{"compound": "SrZn6Al4", "space_group": "#187", "method": "r²SCAN", "Sr 4d contribution to N(EF) in states per eV per Sr atom": 0.25, "Zn 3d contribution to N(EF) in states per eV per Zn atom": 0.012, "Al 3p contribution to N(EF) in states per eV per Al atom": 0.38}
{"compound": "CsNaCd2Sb2", "space_group": "#164", "method": "MACE-MPA-0 (machine-learned potential)", "atomic volume [Å^3/atom]": 33}
{"compound": "B2 ZrRu", "space_group": "Pm-3m", "method": "MACE-MPA-0 (a learned potential that was trained on PBE), at its own relaxed structure and not DFT's", "atomic volume [Å^3/atom]": 18, "experiment": "volume = 17.21 Å³/atom (diffraction)"}
{"compound": "Ge(100) (Fd-3m) grown on Si(100) (Fd-3m), coincidence cell 2", "method": "HSE", "valence-band offset (Ge minus Si) [eV]": 0.72, "experiment": "the interface of Si with Ge: valence band offset = 0.83 eV (in size, film, Ge pseudomorphically strained on Si, X-ray photoelectron spectroscopy)"}
{"compound": "Ba2CaAg3Bi4", "space_group": "P-4m2", "method": "r2SCAN+rVV10", "average imaginary part of the interband relative permittivity (800–2500 nm)": 8.0}
{"compound": "amorphous hafnium lanthanum silicon oxynitride (La/(Hf+La+Si) = 0.39, Si/(Hf+La+Si) = 0.11, N/(N+O) = 0.26)", "method": "r2SCAN+rVV10", "remark": "a learned potential made the glass", "Cahill minimum lattice thermal conductivity at 300 K [W/(m K)]": 0.79, "high-temperature amorphous limit of thermal conductivity (Cahill–Pohl) [W/(m K)]": 0.85, "longitudinal sound speed cL [km/s]": 4.48, "shear sound velocity [km/s]": 2.32}
{"compound": "AgTe3(211) slab", "space_group": "#229", "method": "r2SCAN+rVV10", "surface energy γ [J m⁻²]": 0.4}
{"compound": "BaLaCuTeSe2", "space_group": "#63", "method": "HSE06+SOC", "Seebeck coefficient Sa of the undoped material at 900 K [μV/K]": -190, "Seebeck coefficient Sb of the undoped material at 900 K [μV/K]": -630, "Seebeck coefficient Sc of the undoped material at 900 K [μV/K]": -63}
{"compound": "SrLuCuS3", "space_group": "Cmcm", "method": "r²SCAN", "highest polar longitudinal optical phonon frequency [cm-1]": 300}
{"compound": "ScFe4Sn", "space_group": "#216", "method": "r²SCAN", "⟨V_Bader⟩(Sc) [Å3]": 10.8, "⟨V_Bader⟩(Fe) [Å3]": 14.2, "⟨V_Bader⟩(Sn) [Å3]": 21.8}
{"compound": "Na3Ni7Al6O24", "space_group": "#38", "method": "HSE", "atomic volume [Å^3/atom]": 11}
{"compound": "Mo", "space_group": "#229", "system": "(111) in-plane biaxial strain of -2.25%", "method": "r²SCAN", "atomic volume [Å^3/atom]": 15, "experiment": "unstrained Mo (Im-3m): volume = 15.57 Å³/atom (diffraction)"}
{"compound": "YRuO4", "space_group": "#14", "method": "r²SCAN", "AFM–PM transition temperature TN [K]": 228, "mean-field ordering temperature [K]": 474, "Curie–Weiss θ [K]": -566, "width of the magnon spectrum [meV]": 99, "maximum magnon velocity v_max [km/s]": 39}
{"compound": "WFe3", "space_group": "#123", "method": "r²SCAN", "wavelength of the dip in R(λ) [nm]": 410, "reflectivity at the dip wavelength [%]": 53}
{"compound": "Zr3Ni2CuSn3", "space_group": "P3m1", "system": "(10-11) surface, no spin", "method": "r²SCAN", "surface energy γ [J m⁻²]": 1.7}
{"compound": "AuPd2In3", "space_group": "#123", "method": "r²SCAN", "electronic density of states near the Fermi level (within about 0.2 eV) [states/eV per atom]": 0.307, "isotropically averaged Drude plasma energy [eV]": 7.130, "ab-plane unscreened plasma frequency [eV]": 7.398, "ħω_p,c [eV]": 6.562, "orientationally averaged ρλ figure of merit [10⁻¹⁶ Ω m²]": 11.39, "ρλ perpendicular to the c-axis [10⁻¹⁶ Ω m²]": 10.85}
{"compound": "Zr4CoGa", "space_group": "#124", "system": "neutral antisite zirconium on the gallium sublattice, 24-atom simulation cell", "method": "r²SCAN", "electronic density of states near the Fermi level (within about 0.4 eV) [states/eV per atom]": 1.129}
{"compound": "P63/mmc Be(0001) on Fm-3m Al(111)", "method": "r2SCAN+rVV10", "work of separation [J m⁻²]": 2.09, "shortest distance across the interface [Å]": 2.35, "contact potential difference [eV]": 1.35}
{"compound": "Pt4Cd3In", "space_group": "I4/mmm", "system": "(114) surface", "method": "RPBE", "ΔE_N (RPBE) [eV]": 1.66}
{"compound": "BaSe2", "space_group": "#141", "method": "r2SCAN+SOC", "band gap Eg including spin-orbit coupling (r2SCAN) [eV]": 0.99}
{"compound": "NiSbBO5", "space_group": "C2/c", "method": "r2SCAN+U", "E_f [eV atom⁻¹]": -1.8}
{"compound": "Ba16InAl7TaSb7S40", "space_group": "#8", "method": "HSEsol", "computed band gap Eg [eV]": 1.6}
{"compound": "FeScF6", "space_group": "Fm-3m", "method": "r2SCAN+U", "net spin moment [Bohr magnetons per atom]": 0.0}
{"compound": "Zr2NiBi", "space_group": "P21/m", "method": "r²SCAN", "density of electronic states at εF [per eV per atom]": 0.66}